Formula  Space group  Case  Theory  Volume [Å³ per atom]  measured
AlN0.933Sb0.067  P6_3mc  random alloy  r2SCAN  11  -
NpOF  Pmmn  -  r2SCAN  15  -
ZrO2  Pbcn  -  HSE06  12  ZrO2 (P21/c): volume 11.72 Å³/atom (diffraction)
Rb4Ce3PuSe8  R-3m  -  r²SCAN+rVV10  33  -
Pt2Hf3SSe9  P3m1  uniaxial strain ε = -1% along [1-100]  r²SCAN+rVV10  23  -
ZrTe2  R-3m  +1% biaxial strain in the (0001) plane  r²SCAN+rVV10  33  -
HgMnCl2  C2/m  (010)-plane biaxial strain: +0.8%  PBEsol  26  -
Cu5PtCo  R3m  (0001)-plane biaxial strain: +1.2%  SevenNet-l3i5 (machine-learned potential)  13  -
PbNi2La  Pmma  -  PET-OMat-S (machine-learned potential)  21  -
GaAgMg2  P4/mmm  -  r2SCAN  18  -
Zn3Ni4V  P4/mmm  -  r2SCAN  12  -
Al2Zn2MgLa  P-3m1  -  MACE-MPA-0 (machine-learned potential)  21  -